Q: What does r²SCAN give for the Ca–Ni exchange defect in Ni$_3$Ca [R$\bar{3}$m] (charge: 0)?
A: The energy to exchange two nearby atoms is 2.50 eV.

Task: estimate the r²SCAN result for the (11-20) surface of Mn3FeSi4 [R3] (ending in Si over MnSi and, on the other side, ending in Si over FeSi).
Answer: mean surface energy 1.78 J/m² and mean tensile surface stress averaged over directions 1.2 N/m

Q: What does r²SCAN give for CrFe$_2$Ge [F$\bar{4}$3m]?
A: The colour CIELAB (L*) is 76, the colour CIELAB (a*) is 5, the colour CIELAB (b*) is 3 and the colour CIELAB (C*) is 5.

Task: estimate the r²SCAN+rVV10 result for C$_{11}$H$_{10}$N$_2$ [P$\bar{1}$].
Answer: elastic constant (C45) -2.0 GPa, elastic constant (C46) 1.6 GPa and elastic constant (C56) -0.7 GPa

Q: What does r²SCAN+rVV10 give for C$_{10}$H$_{24}$Cl$_2$GeP$_2$ [C2/c]?
A: The energy of formation is -0.3 eV/atom.

Q: What does EAM (force field) give for MoTa$_7$ [I4/mmm] (under biaxial strain of +1.5% in the (001) plane)?
A: The energy relative to the unstrained cell is 5.879 meV/atom and the mean in-plane stress, positive in tension is 3.557 GPa.

Task: estimate the HSE06 result for K4Tb3ErS8 [R-3m] (remark: 4f levels left out).
Answer: calculated band gap 3.2 eV

Task: estimate the r²SCAN result for dimanganese nitride (Mn$_2$N) [P6$_3$/mmc] (under 2 GPa).
Answer: lowest optical phonon at the zone centre (negative if imaginary) 168.0 cm⁻¹

Task: estimate the HSE06 result for the (3 1 1) surface plane of BiCa$_2$O$_4$ [Fd$\bar{3}$m] (terminated by O (out of 4 O), with half a plane of Ca, 3 O (out of 4 O) and Bi beneath, from the bulk band edges).
Answer: surface ionization energy 4.8 eV

Q: What does PBEsol give for cadmium telluride (CdTe) [Pmmn]?
A: The calculated band gap is 0.7 eV.
As measured, CdTe (F-43m) has a band gap of 1.44 eV.

Task: estimate the r²SCAN with HSE06 band edges result for a Fe dopant on a Dy site in Bi$_2$DyO$_4$I [P4/mmm].
Answer: zero phonon line (hole capture at charge -1) 1.60 eV, relaxation energy (hole capture at charge -1) 0.58 eV, mean phonon energy (hole capture at charge -1) 55 meV, lower bound on the Huang Rhys factor (hole capture at charge -1) 10.5, classical barrier to nonradiative capture (hole capture at charge -1) 0.45 eV and emission peak if radiative (hole capture at charge -1) 1.02 eV

Q: What does r²SCAN+rVV10 give for an In(110) [I4/mmm]/Pd(111) [Fm$\bar{3}$m] stack?
A: The work of separation is 3.15 J/m², the shortest distance across is 2.59 Å and the contact potential is -1.18 eV.

Q: What does r²SCAN give for potassium hexafluorotitanate (K$_2$TiF$_6$) [P$\bar{3}$m1]?
A: The bulk modulus is 34 GPa.

Task: estimate the r²SCAN+rVV10 result for CsLi2SbI6 [R-3].
Answer: electron density of states mass 6.9 m_e, effective density of conduction states at 300 K 4.5e+20 per cm³, distance to the next conduction band 0.00 eV, hole mass 2.2 m_e, hole density of states mass 8.5 m_e and effective density of valence states at 300 K 6.2e+20 per cm³

Q: What does r²SCAN give for Ga$_3$KCs$_2$F$_{12}$ [R$\bar{3}$m]?
A: The mean Bader basin volume (Cs) is 36.7 Å³, the mean Bader basin volume (K) is 18.8 Å³, the mean Bader basin volume (Ga) is 6.5 Å³ and the mean Bader basin volume (F) is 15.0 Å³.

Task: estimate the r²SCAN result for Pb2UO2(TeO3)3 [P21/c].
Answer: electron density of states mass 35 m_e, effective density of conduction states at 300 K 5.2e+21 per cm³, distance to the next conduction band 0.00 eV, hole mass 8.1 m_e, hole density of states mass 9.5 m_e and effective density of valence states at 300 K 7.4e+20 per cm³